Calculations on trigonal CSi5 (space group P-3m1, #164) with DFT-PBEsol yield an atomic volume of 17.7 Å3/atom.
Calculations on tetragonal Ge9Si (space group I-4, #82) with DFT-PBEsol yield an atomic volume of 22.6 Å3/atom.
With DFT-PBEsol, we obtain for MnP-type tungsten phosphide an atomic volume of 14.3 Å3/atom. When it is measured, the volume is 14.39 Å³/atom (diffraction).
With r2SCAN+rVV10, we obtain for monoclinic calcium yttrium arsenide (CaY5As6) (space group C2/m, #12) an atomic volume of 24.7 Å3/atom.